Values from experiment

Task: give the experimental result for CaTe (Fm-3m, Z = 4, diffraction).
Answer: unit cell volume 255.4 Å³, or 31.93 Å³ per atom

Task: give the experimental result for Mn3P (Fe3P type, I-4, 32 atoms per cell).
Answer: unit cell volume 385 Å³, or 12.03 Å³ per atom

Q: What unit cell volume has been measured for HoPdBi (F-43m, Z = 4, 300 K, powder X-ray diffraction)?
A: 287.7 Å³, or 23.97 Å³ per atom.

Task: give the experimental result for YbPdSb (MgAgAs type, F-43m, Z = 4).
Answer: unit cell volume 269.8 Å³, or 22.49 Å³ per atom

Task: give the experimental result for WS2 (hexagonal 2H, P63/mmc, Z = 2, powder, 300 K, X-ray PDF refinement).
Answer: unit cell volume 106.3 Å³, or 17.71 Å³ per atom

Q: What unit cell volume has been measured for VPPbO6 (P21/c, 36 atoms per cell, diffraction)?
A: 463.3 Å³, or 12.87 Å³ per atom.

Q: What unit cell volume has been measured for Cs2SnI2Cl2 (I4/mmm, 14 atoms per cell)?
A: 590.6 Å³, or 42.19 Å³ per atom.

Task: give the experimental result for SrAg (Pnma, Z = 8, diffraction).
Answer: unit cell volume 506.2 Å³, or 31.64 Å³ per atom

Task: give the experimental result for Pt (Fm-3m, 4 atoms per cell, diffraction).
Answer: unit cell volume 59.82 Å³, or 14.96 Å³ per atom

Task: give the experimental result for TeI (C2/m, Z = 8, diffraction).
Answer: unit cell volume 607.5 Å³, or 37.97 Å³ per atom

Task: give the experimental result for Ca2MgNi9 (PuNi3 type, R-3m, hexagonal axes, 36 atoms per cell).
Answer: unit cell volume 508.3 Å³, or 14.12 Å³ per atom

Task: give the experimental result for NdPt3 (ordered Cu3Au type, Pm-3m, 4 atoms per cell).
Answer: unit cell volume 66.87 Å³, or 16.72 Å³ per atom

Q: What unit cell volume has been measured for C11H7Cl2NS (P21, Z = 2, 294 K, diffraction)?
A: 551.2 Å³, or 12.53 Å³ per atom.

Q: What unit cell volume has been measured for KNi2S2 (I4/mmm, Z = 2, diffraction)?
A: 184.4 Å³, or 18.44 Å³ per atom.

Task: give the experimental result for TiNi (A2, Pm-3m, Z = 1, probably ordered as B2 type).
Answer: unit cell volume 27.27 Å³, or 13.64 Å³ per atom

Task: give the experimental result for Cs (bcc, Im-3m, 2 atoms per cell).
Answer: unit cell volume 224.8 Å³, or 112.38 Å³ per atom